Experiment gives BNbO4 (I41/amd) a volume of 8.81 Å³/atom (diffraction). r2SCAN, at 300 K with vibrations gives schiavinatoite (BNbO4) a r2SCAN volume at 300 K including vibrational effects of 8.95 Å³/atom. r²SCAN gives monoclinic C9Ta6Yb4 (#10) a formation energy from the elements of -0.52 eV per atom.